DFT results

## TaVB$_2$ in Cmcm, orthorhombic, pH: 1
a Pourbaix diagram (r2SCAN, with tabulated energies of ions and oxides) results
ΔG$_{pbx}$ (pH 1, 0.3 V): 3.28 eV per atom
fraction of non-O, non-H atoms dissolved or released as gas at pH 1 and 0.3 V: 75 %
PBR based on oxygen-containing solid products (pH 1, 0.3 V): 1.0